Calculated properties

| compound | symmetry | system | theory | remark | result | lab value |
|---|---|---|---|---|---|---|
| InGaN2 | R-3m | - | WC | - | atomic volume 11.3 Å^3/atom | - |
| BN | P-6m2 | 2D sheet, 3L | r2SCAN+rVV10 | - | cleavage energy 0.41 J/m2 | - |
| Mg3AsP | R-3 | - | r2SCAN+rVV10 | - | E_form -0.73 eV/atom | - |
| PbSnO2 | Imma | sheet, 1 layer | rev-vdW-DF2 | - | cleavage energy 0.34 J/m2 | - |
| RhFeCa3O6 | R-3c | - | r2SCAN+U | the magnetic order is undecided | largest site-resolved magnetic moment 3.94 μ_B | - |
| TiHf2Si3 | P-3m1 | - | PET-MAD-S 1.6 (machine-learned potential) | - | softest optical mode frequency at q = 0 (negative if unstable) 109.3 cm⁻¹ | - |
| Mn2BiSb | P-6m2 | - | r²SCAN | - | atomic volume 23.0 Å^3/atom | - |
| GaRuCoY2 | Imm2 | - | r²SCAN | - | net magnetic moment μ 0.30 Bohr magnetons per atom | - |
| VRbF3 | P63/mmc | - | r2SCAN+rVV10 | - | net magnetic moment μ 0.00 Bohr magnetons per atom | - |
| CrO(OH) | Pmn21 | - | r2SCAN+U+rVV10 | - | mass density 4.55 g/cm3; E_compound − E_competing phases -18 meV per atom | CrO(OH) (bracewellite, Pnma): density = 4.286 g/cm³ (calculated from X-ray cell) |
| cubic perovskite CrSrO3 | - | double counting: following, kelvin: 600 | PBEsol+DMFT at 600 K, paramagnetic | - | gap in the paramagnetic DMFT spectral function 0.0 eV; m*/m_band (DMFT) 3.2; coefficient of the T-linear electronic heat capacity per formula unit in DMFT 24.8 mJ/(mol K²); largest long-lived local moment along one axis in paramagnetic DMFT 1.7 μ_B; largest single-axis instantaneous local moment from dynamical mean-field theory 2.26 μ_B | - |
| MnFeO4H2 | P1 | - | r2SCAN+U+rVV10 | the magnetic order is undecided | largest site-resolved magnetic moment 3.96 μ_B; J_s 0.00 T; energy by which FM order is favored over the best competing order -99 meV per magnetic atom | - |
| WCa3O6 | R3 | - | r²SCAN | - | atomic volume 13.3 Å^3/atom | WCa3O6 (P21/c): volume = 12.91 Å³/atom (diffraction) |
| V2O4F | Pmmn | double counting: fixed, kelvin: 600 | PBEsol+DMFT at 600 K with a fixed double counting | - | minimum of the magnetic-ion character at the VBM and at the CBM (DMFT, 0 if gapless or if the gap is set by a wide band) 0.0 % | - |
| PbLaLuS4 | Pnma | element: Pb | a learned potential, harmonic, on a structure that the potential relaxed and DFT didn't | - | lowest Γ-point optical phonon frequency from a machine-learned potential (negative if imaginary) 33 cm⁻¹; highest Γ-point phonon frequency without LO-TO splitting (machine-learning potential) 328 cm⁻¹; lowest phonon frequency at cell-doubling wavevectors from a machine-learning potential (negative if imaginary) 20 cm⁻¹; upper limit of the phonon spectrum predicted by an ML potential 336 cm⁻¹; MLIP-predicted mean phonon wavenumber 166 cm⁻¹; MLIP ratio of the top to the bottom of the first phonon gap (1 if gapless) 1 | - |
| CrV2Si | P42/mmc | - | PBE | - | mass density 6.09 g/cm3; E_compound − E_competing phases -5 meV per atom; cohesion energy 5.33 eV/atom; electronic DOS g(E_F) 0.50 per eV per atom | - |
| TcLi3O4 | Cmmm | - | r²SCAN | - | largest site-resolved magnetic moment 0.94 μ_B; J_s 0.00 T | - |
| Mo2BaN4 | P-62c | - | r²SCAN | - | mass density 5.10 g/cm3; cohesion energy 5.34 eV/atom; electronic DOS g(E_F) 0.415 per eV per atom | - |
| brucite MgH2O2 | P-3m1 | +1% biaxial strain in the (0001) plane | PET-OMat-S+D3(BJ) (machine-learned potential) | - | atomic volume 8.0 Å^3/atom | unstrained MgH2O2 (P-3m1): volume = 8.15 Å³/atom (diffraction) |
| (H3O)Na2(HSO4)(SO4)·H2O | P1 | - | r²SCAN | - | atomic volume 11.4 Å^3/atom | NaH3SO5 (Cc): volume = 10.83 Å³/atom (diffraction) |
| MnVTa | Imma | - | PBEsol | the magnetic order is undecided | net magnetic moment μ 0.00 Bohr magnetons per atom | - |
| TiVSn | I4mm | - | r²SCAN | - | mass density 6.98 g/cm3; cohesion energy 4.43 eV/atom; electronic DOS g(E_F) 0.50 per eV per atom | - |
| SnSSe | P3m1 | 2D sheet, number of layers: 1 | optB88-vdW | - | cleavage energy 0.36 J/m2 | - |
| Sc2GaAlN4 | R3m | - | PBEsol | - | atomic volume 10.0 Å^3/atom | - |
| hexagonal perovskite MgCsCl3 | - | - | PET-OMAD-S (machine-learned potential) | - | softest optical mode frequency at q = 0 (negative if unstable) 30.31 cm⁻¹ | - |
| C4N3Cl3O2 | Pmm2 | - | r2SCAN+D4 | - | E_form -0.10 eV/atom | - |
| Co6WTa | P-6m2 | Ni-on-Co substitution (site 2 of 2), 8.33% Ni substitution | PBE | - | unit-cell edge length a 5.132 Å; lattice parameter c 4.133 Å; average bond length at the dopant site (12 nearest neighbors) 2.554 Å; change in average atomic volume 0.341 % | - |
| WTaCSi | P3m1 | on the lattice of WMoCSi | PBEsol | doubtful | electron-phonon resistivity at 300 K 79.0 μΩ-cm | - |
| Rb2LiAu3 | P-3m1 | - | PET-MAD-S 1.6 (machine-learned potential) | - | bulk modulus B_0 21 GPa | - |
| alpha-PbO | P4/nmm | - | HSE06+D3 | - | calculated minimum direct band gap 3.31 eV; mass density 9.69 g/cm3; E_compound − E_competing phases -173 meV per atom | smallest direct gap = 2.84 eV (300 K, optical absorption), density = 9.35 g/cm³ (litharge (tetragonal)) |
| TiSi2C3 | P3m1 | -1.5% biaxial strain in the (0001) plane | PW91 | - | calculated bandgap 1.08 eV | - |
| AuCs | Pm-3m | biaxially strained by -2.4% in the (110) plane | PBEsol | - | bulk modulus B_0 18 GPa | - |